Calculated properties

- AlBe$_{2}$AgO$_{4}$ (space group P$\bar{3}$m1): TASK theoretical energy difference ΔE$_{g}$ between the smallest direct and fundamental band gaps in TASK 1.09 eV
- α-gallium trifluoride: DFT (PBEsol) average volume per atom 11.7 Å³/atom [measured: volume 11.77 Å³/atom (293 K, diffraction)]
- epsilon-indium monoselenide, 2D form, 2 layers: PBE+D3(BJ) cleavage energy E$_{cl}$ 0.31 J/m²
- K2CrCl4F (space group P4/mmm): r2SCAN+U E$_{form}$ -2.14 eV/atom
- NiCu$_{2}$Sb (space group Fm$\bar{3}$m): DFT (PBEsol) E$_{form}$ 0.12 eV/atom
- YTlTe2 (space group R-3m): HSE06@PBE theoretical energy gap 0.88 eV
- CoNiAs2 (space group P-3m1): the RPA on formation and cohesion (on PBE's orbitals) RPA cohesive energy 3.71 eV/atom, ΔE$_{f}$^RPA -0.27 eV/atom
- Al$_{2}$MgTe$_{4}$ (space group Fd$\bar{3}$m): r2SCAN+rVV10 (remark: without LO-TO splitting) highest optical phonon frequency at Γ 318 1/cm
- Co$_{4}$ScLaB$_{4}$ (space group P4/mmm): linear response in PBEsol electron-phonon coupling constant 0.22
- ordered Sn$_{0.5}$Ge$_{0.5}$Se (space group P2$_{1}$/m), 2D form, 1 layer: DFT-LDA surface IP 5.01 eV
- SrGa2 (space group P6/mmm): DFT (PBEsol) density of states N(E) averaged over approximately E$_{F}$ ± 0.2 eV 0.451 states/eV per atom, average electron speed at the Fermi level 5.295 10⁵ m/s, isotropically averaged Drude plasma energy 3.899 eV, free-carrier plasma energy in the ab plane 4.329 eV, c-axis unscreened plasma energy 2.850 eV, orientation-averaged ρλ product 19.63 10⁻¹⁶ Ω m²
- Pt$_{4}$GdK (space group F$\bar{4}$3m): DFT (r2SCAN) modulus of rigidity (G) 58 GPa, E-modulus 155 GPa